Calculated properties

[PET-OMAD-S (machine-learned potential)] In2SbBi (space group P-4m2, no. 115): lowest ω_opt(Γ) (< 0 if imaginary) = 32.39 cm^-1, mean coefficient of linear thermal expansion at T = 300 K = 2.609 ×10⁻⁶ K⁻¹, Grüneisen parameter at 300 K = 0.256, Cp (300 K) = 97.32 J/(mol K), entropy at 298.15 K = 189.92 J/(mol K)
[PET-OMAD-S (machine-learned potential)] MgIn2Se4 (space group P-42m, no. 111): lowest ω_opt(Γ) (< 0 if imaginary) = 55.34 cm^-1, mean coefficient of linear thermal expansion at T = 300 K = 9.584 ×10⁻⁶ K⁻¹, Grüneisen parameter at 300 K = 0.642, Cp (300 K) = 166.74 J/(mol K), entropy at 298.15 K = 276.08 J/(mol K)
[DFT (r2SCAN)] BaSr3Pd (space group Pm-3m, no. 221): lowest ω_opt(Γ) (< 0 if imaginary) = 43.53 cm^-1, mean coefficient of linear thermal expansion at T = 300 K = 14.09 ×10⁻⁶ K⁻¹, Grüneisen parameter at 300 K = 0.896, Cp (300 K) = 127.35 J/(mol K), entropy at 298.15 K = 266.35 J/(mol K)
[DFT (r2SCAN)] SrCa2Te3 (space group P-3m1): lowest ω_opt(Γ) (< 0 if imaginary) = 68.27 cm^-1, mean coefficient of linear thermal expansion at T = 300 K = 14.98 ×10⁻⁶ K⁻¹, in-plane (⊥ c) coefficient of linear thermal expansion at 300 K = 15.02 ×10⁻⁶ K⁻¹, CTE ∥ c at 300 K = 14.89 ×10⁻⁶ K⁻¹, Grüneisen parameter at 300 K = 1.463, Cp (300 K) = 148.38 J/(mol K)
[DFT (r2SCAN)] TiHf2B6 (space group P6/mmm, no. 191): lowest ω_opt(Γ) (< 0 if imaginary) = 191.6 cm^-1, mean coefficient of linear thermal expansion at T = 300 K = 4.920 ×10⁻⁶ K⁻¹, Grüneisen parameter at 300 K = 1.387, Cp (300 K) = 141.84 J/(mol K), entropy at 298.15 K = 112.05 J/(mol K)
[DFT (r2SCAN)] Zr2C (space group R-3m): lowest ω_opt(Γ) (< 0 if imaginary) = 185.2 cm^-1, mean coefficient of linear thermal expansion at T = 300 K = 4.811 ×10⁻⁶ K⁻¹, Grüneisen parameter at 300 K = 0.880, Cp (300 K) = 63.06 J/(mol K), entropy at 298.15 K = 69.54 J/(mol K)
[PET-OMAD-S (machine-learned potential)] TaAs (space group I41md, no. 109): lowest ω_opt(Γ) (< 0 if imaginary) = 120.9 cm^-1, mean coefficient of linear thermal expansion at T = 300 K = 6.726 ×10⁻⁶ K⁻¹, Grüneisen parameter at 300 K = 1.581, Cp (300 K) = 46.86 J/(mol K), entropy at 298.15 K = 61.62 J/(mol K)
[DFT (PBEsol)] Mo3Ir (space group Pm-3n, no. 223): lowest ω_opt(Γ) (< 0 if imaginary) = 91.92 cm^-1, mean coefficient of linear thermal expansion at T = 300 K = 6.729 ×10⁻⁶ K⁻¹, Grüneisen parameter at 300 K = 2.301, Cp (300 K) = 99.00 J/(mol K), entropy at 298.15 K = 140.72 J/(mol K)
[DFT (PBEsol)] Ta3Mn (space group P4/mmm): lowest ω_opt(Γ) (< 0 if imaginary) = 126.7 cm^-1, mean coefficient of linear thermal expansion at T = 300 K = 6.892 ×10⁻⁶ K⁻¹, Grüneisen parameter at 300 K = 1.803, Cp (300 K) = 98.60 J/(mol K), entropy at 298.15 K = 140.68 J/(mol K)
[DFT (PBEsol)] Mg2CuGaS4 (space group I-42m, no. 121): lowest ω_opt(Γ) (< 0 if imaginary) = 87.81 cm^-1, orientationally averaged electronic relative permittivity εr,∞ = 5.918, mean coefficient of linear thermal expansion at T = 300 K = 5.664 ×10⁻⁶ K⁻¹, Grüneisen parameter at 300 K = 0.662, Cp (300 K) = 177.76 J/(mol K), entropy at 298.15 K = 225.28 J/(mol K)
[DFT (PBEsol)] Al2GaN3 (space group P-3m1, no. 164): lowest ω_opt(Γ) (< 0 if imaginary) = 168.2 cm^-1, mean coefficient of linear thermal expansion at T = 300 K = 8.115 ×10⁻⁶ K⁻¹, in-plane (⊥ c) coefficient of linear thermal expansion at 300 K = 8.031 ×10⁻⁶ K⁻¹, CTE ∥ c at 300 K = 8.283 ×10⁻⁶ K⁻¹, Grüneisen parameter at 300 K = 1.836, Cp (300 K) = 106.56 J/(mol K)
[DFT (r2SCAN)] CaScSb (space group I4/mmm, no. 139): lowest ω_opt(Γ) (< 0 if imaginary) = 83.57 cm^-1, mean coefficient of linear thermal expansion at T = 300 K = 11.99 ×10⁻⁶ K⁻¹, Grüneisen parameter at 300 K = 1.276, Cp (300 K) = 74.67 J/(mol K), entropy at 298.15 K = 110.64 J/(mol K)
[PET-OMAD-S (machine-learned potential)] MgSiO3 (space group R32, no. 155): lowest ω_opt(Γ) (< 0 if imaginary) = 220.1 cm^-1, mean coefficient of linear thermal expansion at T = 300 K = 6.724 ×10⁻⁶ K⁻¹, in-plane (⊥ c) coefficient of linear thermal expansion at 300 K = 8.167 ×10⁻⁶ K⁻¹, CTE ∥ c at 300 K = 3.838 ×10⁻⁶ K⁻¹, Grüneisen parameter at 300 K = 1.373, Cp (300 K) = 81.45 J/(mol K); vs experiment: MgSiO3 (Pbca): linear thermal expansion coefficient = 13 10⁻⁶/K (along c, 293 to 1094 K, powder X-ray diffraction); MgSiO3 (clinoenstatite): linear thermal expansion coefficient = 8.2 10⁻⁶/K (mean coefficient); MgSiO3 (enstatite, Pbca): linear thermal expansion coefficient = 9 10⁻⁶/K (293 to 673 K), Grüneisen parameter = 1.23 (300 K); MgSiO3 (phase not stated): heat capacity = 19.56 cal/(mol K) (298 K)
[DFT (r2SCAN)] Be2Cd2SeTe3 (space group Fmm2, no. 42): lowest ω_opt(Γ) (< 0 if imaginary) = 63.48 cm^-1, mean coefficient of linear thermal expansion at T = 300 K = 7.932 ×10⁻⁶ K⁻¹, Grüneisen parameter at 300 K = 0.878, Cp (300 K) = 183.92 J/(mol K), entropy at 298.15 K = 288.32 J/(mol K)
[DFT (PBEsol)] MgGa2SnN4 (space group I-42m, no. 121): lowest ω_opt(Γ) (< 0 if imaginary) = 169.5 cm^-1, mean coefficient of linear thermal expansion at T = 300 K = 4.076 ×10⁻⁶ K⁻¹, Grüneisen parameter at 300 K = 0.797, Cp (300 K) = 145.76 J/(mol K), entropy at 298.15 K = 137.92 J/(mol K)
[DFT (PBEsol)] In3P2As (space group Pmn21, no. 31): lowest ω_opt(Γ) (< 0 if imaginary) = 44.43 cm^-1, mean coefficient of linear thermal expansion at T = 300 K = 4.285 ×10⁻⁶ K⁻¹, Grüneisen parameter at 300 K = 0.556, Cp (300 K) = 138.42 J/(mol K), entropy at 298.15 K = 209.64 J/(mol K)
[DFT (r2SCAN)] CaSnTi2O6 (space group Amm2, no. 38): lowest ω_opt(Γ) (< 0 if imaginary) = 107.2 cm^-1, mean coefficient of linear thermal expansion at T = 300 K = 7.056 ×10⁻⁶ K⁻¹, Grüneisen parameter at 300 K = 0.673, Cp (300 K) = 194.9 J/(mol K), entropy at 298.15 K = 197.4 J/(mol K)
[DFT (PBEsol)] α-NaFeO2-type SrHfN2: lowest ω_opt(Γ) (< 0 if imaginary) = 98.58 cm^-1, mean coefficient of linear thermal expansion at T = 300 K = 9.229 ×10⁻⁶ K⁻¹, in-plane (⊥ c) coefficient of linear thermal expansion at 300 K = 9.649 ×10⁻⁶ K⁻¹, CTE ∥ c at 300 K = 8.388 ×10⁻⁶ K⁻¹, Grüneisen parameter at 300 K = 1.920, Cp (300 K) = 83.60 J/(mol K)
[DFT (PBEsol)] Ca2CdO3 (space group P-3m1, no. 164): lowest ω_opt(Γ) (< 0 if imaginary) = 108.7 cm^-1, mean coefficient of linear thermal expansion at T = 300 K = 11.98 ×10⁻⁶ K⁻¹, in-plane (⊥ c) coefficient of linear thermal expansion at 300 K = 11.11 ×10⁻⁶ K⁻¹, CTE ∥ c at 300 K = 13.73 ×10⁻⁶ K⁻¹, Grüneisen parameter at 300 K = 1.677, Cp (300 K) = 130.80 J/(mol K)
[PET-OMAD-S (machine-learned potential)] GaAl2PSb2 (space group P3m1, no. 156): lowest ω_opt(Γ) (< 0 if imaginary) = 41.47 cm^-1, mean coefficient of linear thermal expansion at T = 300 K = 4.174 ×10⁻⁶ K⁻¹, in-plane (⊥ c) coefficient of linear thermal expansion at 300 K = 4.124 ×10⁻⁶ K⁻¹, CTE ∥ c at 300 K = 4.274 ×10⁻⁶ K⁻¹, Grüneisen parameter at 300 K = 0.496, Cp (300 K) = 136.02 J/(mol K)
[DFT (r2SCAN)] rhombohedral BiAlO3 (space group R3c): lowest ω_opt(Γ) (< 0 if imaginary) = 79.71 cm^-1, mean coefficient of linear thermal expansion at T = 300 K = 7.253 ×10⁻⁶ K⁻¹, Grüneisen parameter at 300 K = 1.048, Cp (300 K) = 95.30 J/(mol K), entropy at 298.15 K = 98.05 J/(mol K)
[DFT (PBEsol)] CuPt-ordered Ga2AsSb (space group R3m): lowest ω_opt(Γ) (< 0 if imaginary) = 46.95 cm^-1, mean coefficient of linear thermal expansion at T = 300 K = 7.148 ×10⁻⁶ K⁻¹, in-plane (⊥ c) coefficient of linear thermal expansion at 300 K = 7.420 ×10⁻⁶ K⁻¹, CTE ∥ c at 300 K = 6.602 ×10⁻⁶ K⁻¹, Grüneisen parameter at 300 K = 0.818, Cp (300 K) = 94.96 J/(mol K)
[DFT (PBEsol)] InAl3N3P (space group Pm, no. 6): lowest ω_opt(Γ) (< 0 if imaginary) = 114.7 cm^-1, mean coefficient of linear thermal expansion at T = 300 K = 4.016 ×10⁻⁶ K⁻¹, Grüneisen parameter at 300 K = 0.778, Cp (300 K) = 144.88 J/(mol K), entropy at 298.15 K = 129.36 J/(mol K)
[PET-OMAD-S (machine-learned potential)] InGa2P3 (space group Imm2, no. 44): lowest ω_opt(Γ) (< 0 if imaginary) = 70.74 cm^-1, mean coefficient of linear thermal expansion at T = 300 K = 5.137 ×10⁻⁶ K⁻¹, Grüneisen parameter at 300 K = 0.666, Cp (300 K) = 133.80 J/(mol K), entropy at 298.15 K = 175.74 J/(mol K)
[DFT (PBEsol)] GeTiO4 (space group Cmmm, no. 65): lowest ω_opt(Γ) (< 0 if imaginary) = 111.0 cm^-1, mean coefficient of linear thermal expansion at T = 300 K = 6.493 ×10⁻⁶ K⁻¹, Grüneisen parameter at 300 K = 1.427, Cp (300 K) = 109.62 J/(mol K), entropy at 298.15 K = 93.36 J/(mol K)
[DFT (PBEsol)] SrCaMgAsBi (space group Cmc21, no. 36): lowest ω_opt(Γ) (< 0 if imaginary) = 42.08 cm^-1, mean coefficient of linear thermal expansion at T = 300 K = 13.61 ×10⁻⁶ K⁻¹, Grüneisen parameter at 300 K = 1.100, Cp (300 K) = 121.00 J/(mol K), entropy at 298.15 K = 196.45 J/(mol K)
[PET-OMAD-S (machine-learned potential)] Cd2MgS2Te (space group P3m1, no. 156): lowest ω_opt(Γ) (< 0 if imaginary) = 34.03 cm^-1, mean coefficient of linear thermal expansion at T = 300 K = 5.005 ×10⁻⁶ K⁻¹, Grüneisen parameter at 300 K = 0.514, Cp (300 K) = 140.64 J/(mol K), entropy at 298.15 K = 225.60 J/(mol K)
[DFT (PBEsol)] MgHg3Te4 (space group P-43m, no. 215): lowest ω_opt(Γ) (< 0 if imaginary) = 18.85 cm^-1, mean coefficient of linear thermal expansion at T = 300 K = 4.584 ×10⁻⁶ K⁻¹, Grüneisen parameter at 300 K = 0.470, Cp (300 K) = 194.40 J/(mol K), entropy at 298.15 K = 397.60 J/(mol K)
[PET-OMAD-S (machine-learned potential)] CuHg2GaS4 (space group I-4): lowest ω_opt(Γ) (< 0 if imaginary) = 35.38 cm^-1, mean coefficient of linear thermal expansion at T = 300 K = 5.269 ×10⁻⁶ K⁻¹, Grüneisen parameter at 300 K = 0.615, Cp (300 K) = 184.72 J/(mol K), entropy at 298.15 K = 294.72 J/(mol K)
[DFT (PBEsol)] Al3BP4 (space group P-4m2, no. 115): lowest ω_opt(Γ) (< 0 if imaginary) = 104.9 cm^-1, mean coefficient of linear thermal expansion at T = 300 K = 3.188 ×10⁻⁶ K⁻¹, Grüneisen parameter at 300 K = 0.515, Cp (300 K) = 158.88 J/(mol K), entropy at 298.15 K = 153.76 J/(mol K)
[PET-OMAD-S (machine-learned potential)] HfRuAl2 (space group F-43m, no. 216): lowest ω_opt(Γ) (< 0 if imaginary) = 133.9 cm^-1, mean coefficient of linear thermal expansion at T = 300 K = 12.41 ×10⁻⁶ K⁻¹, Grüneisen parameter at 300 K = 2.327, Cp (300 K) = 93.84 J/(mol K), entropy at 298.15 K = 127.36 J/(mol K)
[DFT (r2SCAN)] PdTe2 (space group Pa-3, no. 205): lowest ω_opt(Γ) (< 0 if imaginary) = 59.32 cm^-1, Cp (300 K) = 74.58 J/(mol K), entropy at 298.15 K = 137.58 J/(mol K); vs experiment: PdTe2 (P-3m1): heat capacity = 18.31 cal/(mol K) (298 K); PdTe2 (hexagonal, P-3m1): standard entropy = 126.6 J/(mol K) (298 K)